{"formula": "DyCl3", "sg": "Cmcm", "xc": "r²SCAN+rVV10", "average volume per atom [Å3/atom]": 23.4, "measured": "volume = 23.97 Å³/atom (diffraction)"}
{"formula": "Al₄AsSb₃ on GaIn₃As₄ (ε = +0.8%) with cation-first stacking", "xc": "VASP (LAK)", "remark": "positive if it keeps its carrier in the second material", "valence band offset [eV]": -0.103, "CB offset [eV]": 0.741}
{"formula": "InHg", "sg": "R3̄m, rhombohedral", "xc": "r2SCAN", "density ρ [g cm⁻³]": 10.16, "decomposition energy ΔEd (compound minus competing phases) [meV/atom]": -6, "atomization energy per atom [eV/atom]": 1.45, "N(EF) [per eV per atom]": 0.43}
{"formula": "Sn₂GeSi₉", "sg": "P31m, trigonal", "case": "neutral Cu interstitial defect (Cuᵢ), 36 atoms per supercell, pure elements as reference", "xc": "AM05", "remark": "doubtful: it includes the strain energy of another functional's geometry", "formation energy [eV]": 0.95}
{"formula": "MnRbH₃", "sg": "P6₃/mmc, hexagonal", "xc": "r2SCAN", "density ρ [g cm⁻³]": 2.91, "atomization energy per atom [eV/atom]": 2.37}
{"formula": "hexagonal LiO", "sg": "P63/mmc", "case": "at 3 GPa", "xc": "PBEsol", "remark": "without LO-TO splitting", "highest optical phonon frequency at Γ [cm^-1]": 835, "measured": "LiO (P63/mmc) at ambient pressure: highest zone-centre phonon = 790 cm⁻¹ (powder, Raman)"}
{"formula": "ZnTe–40% CdTe solid solution with 10^17.25 cm⁻³ Li doping, grown at 620 °C (anion share 1)", "xc": "Our DFT code (r²SCAN)", "log10 of the hole concentration in cm⁻³": 18.31, "acceptor ionization energy [eV]": 0.0467, "compensating charge density (log10 of the value in cm⁻³)": 12.51, "dopant supersaturation [eV]": -0.825}
{"formula": "Pd₄Ba₂Sb₂S", "sg": "P3̄m1, trigonal", "case": "wavelength: 633, thickness: 10", "xc": "PBEsol, for the best-conducting or the mean polarisation", "energy ħω_pl of the lowest plasma resonance (highest-conductivity or mean polarisation) [eV]": 10.91}